At the DFT (r2SCAN) level, AlInBeTe4 in I-4 shows a V/N of 30.9 A^3/atom.
According to DFT (LDA), KNbO2 in P63/mmc has a V/N of 11.9 A^3/atom.
At the DFT (r2SCAN) level, ScCuPbS3 in P21/m shows a V/N of 20.8 A^3/atom.
As measured, Y (P63/mmc) has a volume of 33.79 Å³/atom (diffraction). According to DFT (LDA), hcp Y has a V/N of 29.9 A^3/atom.